DD-RSH-CAM predicts that P on O's site in ZnInGaO4 (R3m) (site 3a at 0 0 0.1) (remark: further charges may be stable) has a transition level (+3/+1) above E_v of 3.14 eV, a transition level (+3/+1) below E_c of 1.33 eV, a transition level (+1/-1) above E_v of 4.04 eV and a transition level (+1/-1) below E_c of 0.43 eV.

DFT-HSE06 gives Br8CdCo2Tl (P-1, No. 2) a maximum absolute site-projected moment within Co spheres of 2.64 μ_B and a maximum absolute site-projected moment within Br spheres of 0.29 μ_B.

DFT-r2SCAN gives CuNi2Pd (P4/mmm, No. 123) a ρλ figure of merit along the worst transport axis of 7.23 ×10⁻¹⁶ Ω m² and a transport spin polarization P_t of 29 %.

DFT-HSE06 gives O6Sr2TaTl (Fm-3m, No. 225) (remark: without LO-TO splitting) an ω_max(Γ) of 874 cm-1.

DFT-r2SCAN gives Ag3F6Sr (Cmmm, No. 65) an E_above_hull of 57 meV per atom, an E_coh of 3.65 eV atom⁻¹ and a calculated density of 5.18 g/cm3.

DFT-PBEsol predicts that PtAu3Ag4 (P-1) has a density of states within about 0.4 eV of the Fermi energy of 0.336 states/eV per atom.

DFT-r2SCAN gives the (3 3 1) DyPd2Sn surface (Fm-3m, No. 225) a work function of 3.34 eV.

PBE0 gives Al2AsIn2Sb3 (P-4m2, No. 115) a calculated E_gap of 1.51 eV.

DFT-r2SCAN gives InPbPt10 (Pmmm, No. 47) a ΔE_f of -0.15 eV atom⁻¹.

SOGGA predicts that tetragonal GeO2 (applied [001]–[100] shear of +5.4%) has a minimum optical phonon frequency ω_min at the Γ point (imaginary modes negative) of 146.2 cm-1, a mean electronic dielectric constant ε_∞ of 4.398 and an orientationally averaged refractive index in the long-wavelength limit of 2.097. In the lab, unstrained GeO2 (P42/mnm) shows an electronic permittivity of 4.1 (in the basal plane). In the lab, unstrained GeO2 (crystalline, 6-coordinated Ge, P42/mnm) shows a refractive index of 2.016 (at 589 nm, mean over crystal directions if anisotropic).

DFT-r2SCAN predicts that the neutral point defect V_{Ba} in AsBa2Pt8 (Cm, No. 8) (supercell of 33 atoms) has a mean outward NN displacement Δr around the defect of -0.051 angstrom and a largest displacement of a host atom of 0.195 angstrom.

DFT-r2SCAN predicts that Ru (Fm-3m) has an imaginary part of the dielectric constant due to interband transitions at 0.5 eV of 39, an imaginary part of the dielectric constant due to interband transitions at 0.75 eV of 44, an imaginary part of the dielectric constant due to interband transitions at 1 eV of 54, an imaginary part of the dielectric constant due to interband transitions at 1.25 eV of 53, an imaginary part of the dielectric constant due to interband transitions at 1.5 eV of 45 and an imaginary part of the dielectric constant due to interband transitions at 2 eV of 42.

SevenNet-l3i5 (machine-learned potential) predicts that Ba2N2Ni (Fmmm, No. 69) has a ΔE_f of -0.44 eV atom⁻¹.

r2SCAN+rVV10 predicts that In2SiTe (I-42d, No. 122) has an E_above_hull of 81 meV per atom, an E_coh of 3.29 eV atom⁻¹, a calculated density of 5.08 g/cm3 and a ΔH_f (incl. SOC) of -0.137 eV atom⁻¹.

HSE06+SOC gives electrons as charge carriers in K2S (Fm-3m, No. 225) a Seebeck coefficient S at T = 600 K and doping concentration 1e+18 cm⁻³ of -456 uV/K, a Seebeck coefficient S at T = 600 K and doping concentration 1e+19 cm⁻³ of -262 uV/K and a Seebeck coefficient S at T = 600 K and doping concentration 1e+20 cm⁻³ of -99 uV/K.

DFT-r2SCAN predicts that BaCuMg2S4 (Cmcm, No. 63) has a color coordinate L* of 39, an a* of 7, a CIELAB yellow-blue coordinate b* of -9 and a CIELAB chroma C* of 11.